BaSi2O4(OH)2·2H2O (P21/c) | r2SCAN with spin–orbit coupling | valence-band spin splitting Δ_v: 0.00 meV | VB spin-splitting coefficient α: 0.00 eV Å | conduction-electron spin splitting: 0.00 meV | k-linear conduction-band spin-splitting coefficient: 0.00 eV Å
Cs4HTeI (I4mm) | r2SCAN+rVV10 | iodine electric field gradient (V_zz): -1.69 ×10²¹ V/m² | I quadrupolar asymmetry parameter η_Q: 0.00 | I quadrupolar coupling constant C_Q (absolute value): 28.1 MHz | maximum iodine nuclear quadrupole resonance (NQR) frequency: 8.43 MHz
KLuW2O8 (C2/c) | rVV10 | longitudinal sound velocity: 4.52 km/s | transverse sound speed c_T: 2.27 km/s | characteristic Debye temperature Θ: 313 K [experiment: Debye temperature = 303 K (calorimetric, T^3 term of the low-temperature heat capacity)]
Mo2AlC (R3m) | r²SCAN | superconducting gap Δ: 0.048 meV | λ_L: 45 nm | coherence length in the superconducting state: 1700 nm | γ (with electron-phonon mass enhancement): 5.7 mJ/(K² mol of formula units) | total density of states at E_F (spin up + spin down): 0.44 per eV per atom | plasma energy ħω_p: 5.1 eV
BiNbO4 (C2/c), +2% (001) biaxial strain | HSE06+BSE | binding energy E_b of the lowest-energy direct exciton: 0.354 eV | lowest optically allowed excitonic transition energy: 3.701 eV | BSE refractive index at 589 nm: 2.570
Sr2Pd6BiSb (C2/m), 121Sb Mössbauer parameters | r²SCAN | isomeric shift of Sb referred to InSb: 2.24 mm/s | Sb quadrupole coupling constant: -5.04 mm/s | antimony electric field gradient (V_zz): 11.5 ×10²¹ V/m² | Sb quadrupolar asymmetry parameter η_Q: 0.46
Ba3Fe2PbSe9 (P-3m1) | PBEsol | minimum optical phonon frequency ω_min at the Γ point (imaginary modes negative): -37.40 1/cm
Ag3CrO4F (P-43m) | r²SCAN (remark: without LO-TO splitting) | ω_max(Γ): 865 1/cm
Ti2PdCu (P4/mmm) | r²SCAN | mean atoms-in-molecules (AIM) charge on Ti: 1.14 e | mean atoms-in-molecules (AIM) charge on Pd: -1.44 e | mean atoms-in-molecules (AIM) charge on Cu: -0.84 e
HfRuI6 (P-31m), -0.75% (0001) biaxial strain | SCAN | computed direct gap E_g,dir: 1.650 eV
CuIn2S4 (I-4) | r²SCAN | net magnetization: 0.058 T | spin polarization P at the Fermi energy: -59 %
Ag3Zn2 (Immm) | r²SCAN | small-sphere absorption in water over the 400–700 nm range: 22 μm²/μm³ | small-sphere absorption in water over the 700–1350 nm range: 0.89 μm²/μm³